trigonal bismuth telluride (Bi2Te3) (space group P-3m1, No. 164); r²SCAN+rVV10; vibrational entropy at 50 K: 59.5 J/(mol K); vibrational entropy at 100 K: 127.0 J/(mol K); vibrational entropy at 200 K: 207.5 J/(mol K); vibrational entropy at 298 K: 256.5 J/(mol K); vibrational entropy at 600 K: 343.0 J/(mol K); vibrational entropy at 1000 K: 406.5 J/(mol K) [expt.: Bi2Te3 (R-3m): standard entropy = 261.1 J/(mol K) (298.15 K, evaluated compilation)]